First-principles data

Pt3In3Ga4 (space group Im-3m), no spin by r2SCAN+rVV10 → mean atomic volume 18.6 A^3/atom
AlB3N2P2 (space group Cm) by PBE+D3(BJ) → mean atomic volume 12.1 A^3/atom
alpha-Bi, at 4 GPa by PBE → mean atomic volume 33.2 A^3/atom; vs experiment: Bi (R-3m) at ambient pressure: volume 35.38 Å³/atom (diffraction)
La3Ni2O6 (lanthanum nickel oxide) (space group I4/mmm) by r2SCAN+U → mean atomic volume 13.8 A^3/atom; vs experiment: volume 13.83 Å³/atom (298 K, diffraction)
Sr2H3(NH2) (space group Imm2) by r²SCAN → mean atomic volume 18.5 A^3/atom
CsHoTe2 (cesium holmium telluride) (space group R-3m) by PBE → mean atomic volume 39.7 A^3/atom
BaTe2O5 (space group P2_12_12_1) by r²SCAN → mean atomic volume 18.0 A^3/atom
KVO3 (space group Amm2) by r²SCAN → mean atomic volume 14.0 A^3/atom; vs experiment: KVO3 (Pbcm): volume 15.87 Å³/atom (diffraction)
ZnAuC3N3 (space group Aem2) by r²SCAN → mean atomic volume 18.7 A^3/atom
InOI (space group Pmmn) by r2SCAN+rVV10 → mean atomic volume 24.1 A^3/atom
In2Na2GeS6 (space group Fdd2) by r2SCAN+rVV10 → mean atomic volume 25.0 A^3/atom; vs experiment: In2Na2GeS6 (Cc): volume 25.07 Å³/atom (293 K, diffraction)
Co2AlB2 (cobalt aluminum boride) (space group Cmmm) by PBE → mean atomic volume 9.0 A^3/atom
Cr3OsO8H2 (space group C2/m) by r²SCAN → mean atomic volume 8.9 A^3/atom
ordered NaBr0.5Cl0.5 (space group P4/mmm) by PBEsol → mean atomic volume 24.0 A^3/atom
ordered Sc0.5Ga0.5N (space group P3m1), -1.5% biaxial strain in the (0001) plane by PBE → mean atomic volume 13.0 A^3/atom
Y3Au3Sb4 (space group I-43d) by r2SCAN+rVV10 → mean atomic volume 24.0 A^3/atom; vs experiment: volume 23.66 Å³/atom (diffraction)
alpha-CsCl, at 6 GPa by PBEsol → mean atomic volume 27.8 A^3/atom; vs experiment: CsCl (Pm-3m) at ambient pressure: volume 34.84 Å³/atom (diffraction)
Na3W4O13 (sodium tungsten oxide) (space group I4/mmm) by r²SCAN → mean atomic volume 12.1 A^3/atom
CsNiCl3 (cesium nickel chloride) (space group P6_3/mmc) by r2SCAN+U+rVV10 → mean atomic volume 25.9 A^3/atom; vs experiment: volume 25.93 Å³/atom (100 K, diffraction)
zinc-blende InP (space group F-43m) by PBEsol+D3(BJ) → mean atomic volume 24.5 A^3/atom; vs experiment: volume 25.41 Å³/atom (diffraction)
CuDy3SiSe7 (space group P6_3) by r2SCAN+rVV10 → mean atomic volume 22.5 A^3/atom
MgCu2Ge (magnesium copper germanide) (space group Fm-3m) by r²SCAN → mean atomic volume 14.0 A^3/atom
intermetallic Ho3Al11 (space group Immm) by PBE → mean atomic volume 19.4 A^3/atom
MgS2 (magnesium sulfide) (space group Pa-3) by LAK → mean atomic volume 19.2 A^3/atom